Computed values

1. Ag(111) on LiGaO2(100) (β-NaFeO2 structure): r2SCAN+rVV10 interfacial distance 2.23 Å
2. zinc carbodiimide (I-42d, no. 122): G0W0 from r2SCAN (with r2SCAN's spin-orbit coupling added) calculated min. direct gap (G0W0, incl. SOC) 6.04 eV, calculated energy of the minimum direct gap above Eg in G₀W₀ with SO coupling 0.41 eV
3. barium diselenide (C2/c, no. 15): r2SCAN+rVV10 average volume per atom 33.0 A^3/atom [measured: volume 33.10 Å³/atom (diffraction)]
4. Rb2TbScTe4 (P2/m, no. 10), Rb-on-Tb antisite defect: r2SCAN+rVV10 with HSE06 band edges (remark: further charges may be stable) N_unpaired (excluding 4f, q = -1) 1, N_unpaired (excluding 4f, q = -2) 0.00
5. CaCF (C2/m, no. 12): r2SCAN meta-GGA average Bader volume of Ca 12.2 Å^3, average Bader volume of C 17.2 Å^3, average Bader volume of F 14.9 Å^3
6. Ca2TiO4 (Pbam, no. 55): r2SCAN meta-GGA average volume per atom 12.1 A^3/atom
7. K3Ho2ScO6 (C2/m, no. 12): r2SCAN meta-GGA (remark: 4f levels left out) E_hull 11 meV atom⁻¹, density 5.41 g cm⁻³
8. Mn2Pt5Ga (Pbam, no. 55): r2SCAN meta-GGA largest atomic magnetic moment 4.09 μ_B, net magnetization 0.00 T, absolute DOS spin polarization at EF 0.00 %, energy gain of the FM state over the most stable alternative spin configuration -5 meV per magnetic atom